First-principles data

IrHf$_{2}$Si$_{2}$ (#12); r²SCAN; V/N: 16.4 Å3/atom
Cd2P2Se6 (R-3); HSE06; computed smallest direct gap: 2.43 eV; bandgap calculated with spin–orbit coupling (SOC): 2.14 eV; vs experiment: band gap 2.29 eV
Bi$_{2}$Ca$_{2}$Se$_{5}$ (#164), Se$_{\mathrm{Bi}}$, under the most favorable growth conditions for the defect; r2SCAN+rVV10 with HSE06 band edges (remark: further charges may be stable); formation energy for E$_{F}$ in the middle of the band gap: 1.02 eV
Sn$_{2}$ZrSc$_{3}$ (#115); r2SCAN+SOC (remark: doubtful: the average over energy may be far from the value at the Fermi level itself, and can even change the other way); density of states within about 0.4 eV of the Fermi energy: 0.737 states/eV per atom